{"formula": "Ni6Zn2C", "sg": "Fm-3m", "xc": "PBEsol+DMFT", "γ [mJ/(mol K²)]": 3.393}
{"formula": "beta-Ca3Al2N4", "case": "temperature: 300", "xc": "PET-OMAD, anharmonic (SCPH), at 300 K, on a structure that the potential relaxed and DFT didn't", "SCPH atomic volume at 300 K using a machine learning interatomic potential [Å^3/atom]": 13.29, "S_vib (300 K, SCPH, MLIP) [J/(mol K)]": 158.4, "lab value": "volume 13.42 Å³/atom (293 K, diffraction)"}
{"formula": "CoFe", "sg": "Pmma", "xc": "PBEsol+DMFT", "remark": "not the ground state", "γ [mJ/(mol K²)]": 15.718}
{"formula": "SrZrAs2", "sg": "R-3m", "xc": "r2SCAN+rVV10", "convex hull distance ΔE_hull [meV/atom]": 0.0, "E_coh [eV per atom]": 4.90, "density of states at the Fermi energy [per eV per atom]": 0.11, "bare Sommerfeld coefficient [mJ/(mol K²)]": 1.08, "calculated density [g/cm^3]": 5.52}
{"formula": "NbTiMoS6", "sg": "P3m1", "xc": "PBEsol+DMFT", "γ [mJ/(mol K²)]": 7.137}
{"formula": "Ca2FeIr3Ge4", "sg": "P-4m2", "xc": "r2SCAN", "convex hull distance ΔE_hull [meV/atom]": 87, "E_coh [eV per atom]": 5.13, "density of states at the Fermi energy [per eV per atom]": 0.51, "bare Sommerfeld coefficient [mJ/(mol K²)]": 12.0, "calculated density [g/cm^3]": 9.33, "ΔH_f (incl. SOC) [eV per atom]": -0.544}
{"formula": "Ta3Nb2In", "sg": "C2/m", "xc": "r2SCAN", "convex hull distance ΔE_hull [meV/atom]": 62, "E_coh [eV per atom]": 6.51, "density of states at the Fermi energy [per eV per atom]": 0.86, "bare Sommerfeld coefficient [mJ/(mol K²)]": 12.18, "calculated density [g/cm^3]": 12.56, "ΔH_f (incl. SOC) [eV per atom]": 0.006}
{"formula": "Ti4GaC2As", "sg": "P-6m2", "xc": "r2SCAN", "convex hull distance ΔE_hull [meV/atom]": 43, "E_coh [eV per atom]": 5.88, "density of states at the Fermi energy [per eV per atom]": 0.53, "bare Sommerfeld coefficient [mJ/(mol K²)]": 9.92, "calculated density [g/cm^3]": 5.55}
{"formula": "B2 ScRu", "xc": "PBEsol+DMFT", "γ [mJ/(mol K²)]": 3.866}
{"formula": "Sc4PdIn12", "sg": "Im-3m", "xc": "r2SCAN", "convex hull distance ΔE_hull [meV/atom]": 79, "E_coh [eV per atom]": 3.25, "density of states at the Fermi energy [per eV per atom]": 0.31, "bare Sommerfeld coefficient [mJ/(mol K²)]": 12.4, "calculated density [g/cm^3]": 7.16}
{"formula": "CrV2CN2", "sg": "Fmmm", "case": "+1% biaxial strain in the (001) plane, other dimensions held", "xc": "PBEsol+DMFT", "γ [mJ/(mol K²)]": 22.038}
{"formula": "Ta2NbPd8", "sg": "C2/m", "xc": "r2SCAN", "convex hull distance ΔE_hull [meV/atom]": 74, "E_coh [eV per atom]": 5.41, "density of states at the Fermi energy [per eV per atom]": 0.58, "bare Sommerfeld coefficient [mJ/(mol K²)]": 15.1, "calculated density [g/cm^3]": 12.68, "ΔH_f (incl. SOC) [eV per atom]": -0.395}
{"formula": "AlTe", "sg": "P63/mmc", "xc": "self-consistent phonons (a learned potential corrected by r2SCAN+rVV10, on DFT's structure as the potential relaxed it when warm)", "onset temperature of phonon stability (SCPH, ML potential corrected to r²SCAN) [K]": 0.0, "anharmonicity score at 600 K for classical nuclei from SCPH with an r²SCAN-corrected ML potential": 0.27, "lowest static phonon frequency among unit-cell-doubling modes at 600 K from SCPH using an r²SCAN-corrected interatomic potential [1/cm]": 9, "static frequency of the lowest-lying zone-centre optic mode at 600 K by SCPH with an interatomic potential corrected to the r2SCAN level [1/cm]": 13, "minimum static SCPH frequency in the supercell at 600 K with a machine-learned potential corrected to r2SCAN [1/cm]": 9, "lattice vibrational entropy at T = 600 K (SCPH, ML force field corrected to r2SCAN) [J/(mol K)]": 104.0}
{"formula": "Ti3Se2S4", "sg": "P3m1", "xc": "r2SCAN+rVV10", "convex hull distance ΔE_hull [meV/atom]": 2, "E_coh [eV per atom]": 5.05, "density of states at the Fermi energy [per eV per atom]": 0.12, "bare Sommerfeld coefficient [mJ/(mol K²)]": 2.43, "calculated density [g/cm^3]": 3.92}
{"formula": "Sr2Zn4GaSn3", "sg": "P-4m2", "xc": "r2SCAN", "convex hull distance ΔE_hull [meV/atom]": 8, "E_coh [eV per atom]": 2.62, "density of states at the Fermi energy [per eV per atom]": 0.24, "bare Sommerfeld coefficient [mJ/(mol K²)]": 5.8, "calculated density [g/cm^3]": 6.18, "ΔH_f (incl. SOC) [eV per atom]": -0.408}
{"formula": "Ba2MgPd4As3", "sg": "P-4m2", "xc": "r2SCAN", "convex hull distance ΔE_hull [meV/atom]": 80, "E_coh [eV per atom]": 3.90, "density of states at the Fermi energy [per eV per atom]": 0.54, "bare Sommerfeld coefficient [mJ/(mol K²)]": 12.6, "calculated density [g/cm^3]": 7.43}